First-principles data

Compound; Space group; Case; Functional; Volume [Å³/atom]; experiment
Li2PbNpBr8; P-1; -; r2SCAN+U; 33; -
monoclinic NbF5; C2/m; -; rev-vdW-DF2; 15; volume = 14.72 Å³/atom (diffraction)
tetragonal NbCo3Ti2; P4/mmm; -; MACE-MPA-0 (machine-learned potential); 14; -
rhombohedral SrCO3; R3m; -; HSE06; 13; SrCO3 (Pnma): volume = 12.84 Å³/atom (diffraction)
monoclinic In2Sb2SeSTe4; Cm; -; HSE06+D3(BJ); 28; -
CrFe5Ga2; I4/mmm; -; PET-OMat-S (machine-learned potential); 11; -
tetragonal SO2F2; P41212; -; r2SCAN+rVV10; 14; -
trigonal AlB5N6; P3m1; +1.5% biaxial strain in the (0001) plane; r2SCAN; 7; -
cubic Cr6IrRh; Pm-3; +1% biaxial strain in the (001) plane; PBEsol; 12; -
α-PbO; P4/nmm; +1.5% biaxial strain in the (110) plane; optB88-vdW; 21; unstrained PbO (P4/nmm): volume = 19.88 Å³/atom (300 K, diffraction)
hexagonal YNi2Sb; P63/mmc; -; PBEsol; 17; -
tetragonal Sr3Fe2O4Cl2; I4/mmm; -; r2SCAN+U; 17; -